Simulation summary

Compound, Symmetry, expt., Theory, Volume [A^3/atom]
F₆LiNRb₂, Fm3̄m, -, DFT (PBEsol), 12.9
Li₄O₅Ti₂, Cmmm, -, DFT (r2SCAN), 9.2
CeO₄Si, I4₁/amd, volume 12.49 Å³/atom (diffraction), DFT (r2SCAN), 12.7
AgF₆HgRb₂, Fm3̄m, -, DFT (r2SCAN), 17.6